Calculated properties

Crystal & Symmetry & System & expt. & Functional & Remark & Result \\
\hline
Mg2Hg2Se3Te & R3m, No. 160 & +1% (11-20) biaxial strain & - & MACE-MPA-0 (machine-learned potential) & - & lowest optical phonon at the zone centre (negative if imaginary) 20.93 cm⁻¹ \\
MnAs2 (manganese arsenide) & Pnnm, No. 58 & - & - & SevenNet-0 (machine-learned potential) & - & lowest optical phonon at the zone centre (negative if imaginary) 68.67 cm⁻¹ \\
Cd4SnSe5 (cadmium tin selenide) & I4/mmm, No. 139 & - & - & PET-OMat-S (machine-learned potential) & - & lowest optical phonon at the zone centre (negative if imaginary) 30.58 cm⁻¹ \\
ZnBiAsSe & R3m & on the lattice of ZnInAsSe & - & HSE & - & lowest optical phonon at the zone centre (negative if imaginary) 30.20 cm⁻¹ \\
lonsdaleite Ge & - & strained +3% in shear between [0001] and [11-20] & - & r²SCAN & - & lowest optical phonon at the zone centre (negative if imaginary) 58.34 cm⁻¹ \\
Rb2HSeI & P2_1/m, No. 11 & - & - & GGA-PBEsol & - & lowest optical phonon at the zone centre (negative if imaginary) 25.13 cm⁻¹; mean electronic relative permittivity 3.021; long-wavelength refractive index (mean over directions) 1.738 \\
intermetallic HfPdCuIn & F-43m, No. 216 & +4.5% equibiaxial strain in (110), other strain components zero & - & HSE & - & lowest optical phonon at the zone centre (negative if imaginary) 71.20 cm⁻¹ \\
RuIrNi4Si6 (ruthenium iridium nickel silicide) & Pmm2, No. 25 & - & - & GGA-PBEsol & - & lowest optical phonon at the zone centre (negative if imaginary) 67.19 cm⁻¹ \\
MgLu2Zn & Fm-3m & - & - & MACE-MPA-0 (machine-learned potential) & - & lowest optical phonon at the zone centre (negative if imaginary) 72.51 cm⁻¹ \\
FeS (iron sulfide) & P4/nmm, No. 129 & uniaxially strained by +1% along [100] & - & DFT-LDA & - & lowest optical phonon at the zone centre (negative if imaginary) 260.3 cm⁻¹ \\
rhombohedral MoS2 & - & - & MoS2 (P63/mmc): thermal conductivity 50 W/(m K) (multilayer, approximate), thermal conductivity 110 W/(m K) (in the basal plane, 295 K, time-resolved magneto-optic Kerr effect) & rev-vdW-DF2 & - & lowest optical phonon at the zone centre (negative if imaginary) 281.2 cm⁻¹; mean lattice thermal conductivity at 300 K 61.10 W/(m K); lattice thermal conductivity across the c axis at 300 K 89.98 W/(m K); mean lattice thermal conductivity at 300 K with a single isotope of each element 72.25 W/(m K) \\
In3O2 (indium oxide) & R-3m, No. 166 & - & - & HSE & - & lowest optical phonon at the zone centre (negative if imaginary) -80.09 cm⁻¹ \\
intermetallic Ti2Au & I4/mmm, No. 139 & - & - & HISS & - & lowest optical phonon at the zone centre (negative if imaginary) 119.8 cm⁻¹ \\
rhombohedral GeTe & - & strained +2.25% in shear between [0001] and [1-100] & - & HISS+SOC & - & lowest optical phonon at the zone centre (negative if imaginary) 119.3 cm⁻¹ \\
intermetallic Zr2VFe3 & R-3m, No. 166 & pressurized to 12 GPa & - & GGA-PBEsol & - & lowest optical phonon at the zone centre (negative if imaginary) 155.7 cm⁻¹ \\
SrCuAgSnSSe3 & P1 & - & - & r²SCAN & - & lowest optical phonon at the zone centre (negative if imaginary) 27.47 cm⁻¹ \\
intermetallic Mo5W4 & P-3m1, No. 164 & - & - & PET-MAD-S 1.6 (machine-learned potential) & - & lowest optical phonon at the zone centre (negative if imaginary) 98.22 cm⁻¹ \\
A15 Mo3Sn & Pm-3n, No. 223 & -3% equibiaxial strain in (001), other strain components zero & - & r²SCAN & - & lowest optical phonon at the zone centre (negative if imaginary) 113.3 cm⁻¹ \\
CaSnSe2 (calcium tin selenide) & R-3m, No. 166 & - & - & PET-OMat-S (machine-learned potential) & - & lowest optical phonon at the zone centre (negative if imaginary) 56.17 cm⁻¹ \\
PbSnSeTe & R3m, No. 160 & - & - & PET-OMAD-S (machine-learned potential) & - & lowest optical phonon at the zone centre (negative if imaginary) 39.67 cm⁻¹ \\
Ni5As & Cmmm & - & - & r²SCAN & doubtful & lowest optical phonon at the zone centre (negative if imaginary) 140.0 cm⁻¹ \\
Hg3SbI3 & Pm & - & - & PET-OMAD-S (machine-learned potential) & - & lowest optical phonon at the zone centre (negative if imaginary) 15.57 cm⁻¹ \\
intermetallic Ta3WMo2 & P4/mmm, No. 123 & - & - & EAM (force field) & - & lowest optical phonon at the zone centre (negative if imaginary) 79.91 cm⁻¹ \\
CrVO4-type InPO4 & Cmcm, No. 63 & - & - & GGA-PBEsol & - & lowest optical phonon at the zone centre (negative if imaginary) 85.31 cm⁻¹; mean lattice thermal conductivity at 300 K 9.004 W/(m K); mean lattice thermal conductivity at 300 K with a single isotope of each element 9.013 W/(m K) \\